According to PET-OMat-S (machine-learned potential), MoNb5Co4Ni2 [Imm2] has a cell volume per atom of 14.3 Å³/atom. According to derived from AMSET without the carriers' screening of phonons (r2SCAN's bands fitted to HSE06's, with spin-orbit coupling), and from the phonons' Boltzmann equation (r2SCAN), CdZnTe2 [R3m] (temperature: 300) has a peak p-type ZT at 600 K with the lattice thermal conductivity scaled from 300 K of 0.24. At the r2SCAN, quasi-harmonic to first order level, ZnBe2Te3 [Cc] shows a r²SCAN orientation-averaged coefficient of linear thermal expansion at 300 K of 8.8 ×10⁻⁶ K⁻¹, a mean α_L (r²SCAN, 300–1000 K) of 10.0 ×10⁻⁶ K⁻¹, a r2SCAN-calculated mean Grüneisen constant at 300 K of 0.97 and a r2SCAN thermal pressure coefficient at 300 K of 1.43 MPa/K. At the DFT (r2SCAN) level, YMnFeB2 [I-4m2] shows a minimum Fe–B interatomic distance of 2.09 angstrom, a minimum Mn–B interatomic distance of 2.09 angstrom and a minimum Y–B interatomic distance of 2.84 angstrom. At the r2SCAN+rVV10 level, RbGdZnS3 [Cmcm] shows a centre of gravity of the occupied Zn 3d states with respect to the top of the valence band of -6.08 eV, a 3p orbital population per S atom (occupied states) of 5.0 and a centre of gravity of the occupied S 3p states with respect to the top of the valence band of -1.64 eV. According to r2SCAN+rVV10, CrIn15Sb8P8 [C2] (remark: the magnetic order is undecided) has a maximum local moment m_max of 3.06 μ_B, a magnetization of 0.04 T and an energy by which FM order is favored over the best competing order of 2 meV per magnetic atom. At the r2SCAN+rVV10 with HSE06 band edges level, a fluorine dopant on a tellurium site in BaCaTe4 [P4/nbm] (in the growth that favours it most) shows an E_form at the VBM (q = -1) of 1.40 eV. At the r2SCAN+rVV10 level, the (021) face of CdGa4As2Se4 [C222] shows a surface energy per unit area of 0.66 J/m². At the r2SCAN+rVV10 level, a 3C-Ag(111)/trigonal BaMg2As2(0001) stack (remark: this method failed a lab check: work of separation) shows a W_sep of 1.13 J/m². At the r2SCAN+U level, Zn2NiMn3O8 [C2/m] shows an E_above_hull of 15 meV per atom and a density ρ of 5.47 g cm⁻³. According to hybrid DFT (HSE06), a boron dopant on a silicon site paired with oxygen on the nitrogen site in sinoite (Si2N2O) has a metastable (0/-1) charge transition level above the VBM of 6.21 eV, a metastable (0/-1) charge transition level below the CBM of 0.40 eV, a metastable (-1/-2) charge transition level above the VBM of 5.23 eV and a metastable (-1/-2) charge transition level below the CBM of 1.38 eV. According to DFT (r2SCAN), Ba2Cu2ThS5 [C2/m] has a cell volume per atom of 24.0 Å³/atom. Measurements on it find a volume of 23.49 Å³/atom (100 K, diffraction).